Computed values

tetragonal InO4P in I-4, #82 by SevenNet-0+D3(BJ) (machine-learned potential) → atomic volume 17.3 A^3/atom [observed: InO4P (Cmcm): volume 11.75 Å³/atom (diffraction)]
Fe2Cr3O12 in P-1 by r2SCAN+U → closest Cr–O contact distance 1.55 Å, closest Fe–O contact distance 1.87 Å
Sr4Pd8BiSb3 in Fmm2 by HSE (remark: doubtful: it includes the strain energy of another functional's geometry) → energy relative to the composition-weighted average of SrPd2Bi and SrPd2Sb in their Pmmn forms -0.773 meV per atom
monoclinic AgCa2O6Ta in P21/m, #11 by r²SCAN → density ρ 5.99 g/cm^3, decomposition energy (negative if stable) 62 meV per atom, atomization energy per atom 5.68 eV/atom
SiC in Cmmm by GFN1-xTB (tight binding) → atomic volume 15.3 A^3/atom [observed: SiC (R3m): volume 10.35 Å³/atom (diffraction)]
tetragonal Ni2Si2Zr in I4/mmm, #139, under biaxial strain of -2% in the (100) plane by HSE12 → atomic volume 13.1 A^3/atom [observed: unstrained Ni2Si2Zr (I4/mmm): volume 13.61 Å³/atom (diffraction)]
α-quartz-type AsGaO4 by HSE → calculated minimum vertical gap between the valence and conduction bands 5.49 eV
Ca2PdAu6 in P-3m1 by r²SCAN → electric field gradient (EFG) Vzz at calcium nuclei 0.72 ×10²¹ V/m², asymmetry parameter of the electric field gradient at Ca 0.00, Ca quadrupolar coupling magnitude 0.715 MHz, highest Ca NQR frequency 0.153 MHz, electric field gradient (EFG) Vzz at palladium nuclei -7.63 ×10²¹ V/m², asymmetry parameter of the electric field gradient at Pd 0.00
Ti (0001) (P63/mmc) on NbN (10-11) (P-6m2) by r2SCAN+rVV10 → interface separation energy 4.17 J/m2, smallest cross-interface atomic separation 2.20 Å, work function difference (film minus the substrate) 1.05 eV
triclinic AgPRb2S4 in P-1, #2 by HSE06+D3 → formation energy -0.87 eV/atom
monoclinic CuMnO8P2(011) slab in P21/m, #11, outermost layer O, subsurface Cu and O by r²SCAN → occupied surface-state level above the bulk VBM 0.13 eV, azimuthally averaged tensile surface stress -0.9 N/m
trigonal Ga2LaPt2Zn in P-3m1, #164 by r²SCAN → atomic volume 19.0 A^3/atom
orthorhombic GeNa2Zn in Cmcm, #63 by r2SCAN + spin-orbit coupling (remark: The undoped crystal's own electrons and holes change the coefficient by 10 μV/K or more up to 10²⁰ per cm³ at 300 K, up to 10²⁰ at 600 K and up to 10²⁰ at 900 K, and the second set's often at heavier doping and lower temperature too. Those values, of which some even have their sign reversed, hang on the overlap, and on giving electrons and holes the same relaxation time. r2SCAN can close a real gap. HSE06 gives these bands no gap) → undoped conductivity σ along lattice vector a divided by scattering time τ at 300 K 11 ×10¹⁸ per Ω m s, undoped conductivity σ along lattice vector a divided by scattering time τ at 600 K 13 ×10¹⁸ per Ω m s, undoped conductivity σ along lattice vector a divided by scattering time τ at 900 K 15 ×10¹⁸ per Ω m s, intrinsic electrical conductivity in the b direction divided by the relaxation time at 300 K 3.7 ×10¹⁸ per Ω m s, intrinsic electrical conductivity in the b direction divided by the relaxation time at 600 K 4.3 ×10¹⁸ per Ω m s, intrinsic electrical conductivity in the b direction divided by the relaxation time at 900 K 5.4 ×10¹⁸ per Ω m s
Sr2Bi2O2S3 in C2/m, Sn on Bi's site by HSE → (-/+) level relative to the valence band maximum 0.85 eV, (-/+) level's depth below the conduction band minimum 1.23 eV
Ni4RuGa5 in P4/mmm by r²SCAN → ρ × λ (worst axis) 19.1 ×10⁻¹⁶ Ω m²
cubic Au3O3Y in I4132, #214 by r²SCAN → net magnetization 0.00 μ_B/atom
LaOSe in Cmce, electrons by HSE06 + spin-orbit coupling → S at carrier concentration 1e+18 cm⁻³ and T = 900 K -773 μV K⁻¹, S at carrier concentration 1e+19 cm⁻³ and T = 900 K -580 μV K⁻¹, S at carrier concentration 1e+20 cm⁻³ and T = 900 K -381 μV K⁻¹, S at carrier concentration 1e+21 cm⁻³ and T = 900 K -178 μV K⁻¹
Td-MoTe2 contact to 1L ZrNCl by r2SCAN+rVV10 → unrelaxed work of separation W_sep 0.250 J/m2, interlayer distance 3.201 Å, work function Φ of the contact 4.773 eV, vacuum level with the sheet relative to that without it 0.032 eV
monoclinic Cl6CsHgV in C2, #5 by r2SCAN+U+rVV10 → ΔE to next VB (same spin) 0.01 eV
trigonal AcO6ScSe in P312, #149 by r2SCAN+D3(BJ) → effective mass of electrons 0.58 m_0
trigonal IO6PbY in P-31c, #163 by r²SCAN → Pugh ratio (K/G) 2.30, longitudinal sound velocity vL 4.69 km/s, vt 2.46 km/s, average elastic wave velocity vm 2.75 km/s, Debye temperature 329 K, minimum lattice thermal conductivity κ_min 0.86 W/(m·K)
tetragonal Fe4PtZr5 in P4/mmm, #123, NM calculation by DFT-LDA → electronic DOS in a window of about ±0.4 eV centered on the Fermi energy 0.782 states/eV per atom
cubic AgCu4Sm(110) slab in F-43m, #216, outermost layer half a plane of Cu, subsurface SmCu2Ag by r²SCAN → azimuthally averaged tensile surface stress 1.1 N/m
β-BaO8P2Zr by r²SCAN → effective mass of electrons 0.98 m_0
rhombohedral Mg3O6Te in R-3, #148, temperature: 300 by HSE → κph at 300 K along the most thermally conductive direction, from the BTE at the HSE06 level 7.57 W/(m·K), Tr(κL)/3 of the isotope-pure crystal at 300 K from the phonon Boltzmann equation with HSE06 7.63 W/(m·K), 4-phonon scattering normalised by total scattering for heat-transporting modes at 300 K (phonon Boltzmann equation, HSE06 hybrid DFT) 5.8 %, Λ50 at 300 K (phonon BTE, HSE06) 36.9 nm, a-axis lattice thermal conductivity at 300 K (BTE, HSE06) 7.54 W/(m·K), HSE06 phonon thermal conductivity in the b direction at 300 K from Boltzmann transport theory 7.54 W/(m·K)
non-crystalline germanium-arsenic-selenium (36 at.% Ge, 20 at.% As and 44 at.% Se) by r2SCAN+rVV10 (remark: a learned potential made the glass; this method failed its lab check; its conductivities tend to be low) → AF thermal conductivity at 100 K 0.160 W/(m·K), AF thermal conductivity at 150 K 0.171 W/(m·K), AF thermal conductivity at 200 K 0.176 W/(m·K), AF thermal conductivity at 250 K 0.179 W/(m·K), AF thermal conductivity at 400 K 0.182 W/(m·K), AF thermal conductivity at 500 K 0.182 W/(m·K)
cubic HNTh in F-43m, #216 by r²SCAN → atomic volume 14.6 A^3/atom
SrReF6 in R-3 by HSE → lowest zone-centre optic mode frequency (negative when imaginary) 19.11 cm⁻¹
CsKPo in P4/nmm by r2SCAN+rVV10 → hole eff. mass (ab plane) 1.4 m_0, hole eff. mass (c direction) 18 m_0
orthorhombic P3V in Imm2, #44 by HSE → calculated bandgap energy 0.00 eV
rhombohedral F6NiSr in R-3, #148, in the CaNiF6 lattice by G0W0+BSE → energy of the first bright exciton 3.177 eV
tetragonal Fe4Hf5Sc in P4/mmm, #123 by r²SCAN → ρ × λ (worst axis) 82.2 ×10⁻¹⁶ Ω m², spin polarization P of the electric current 33 %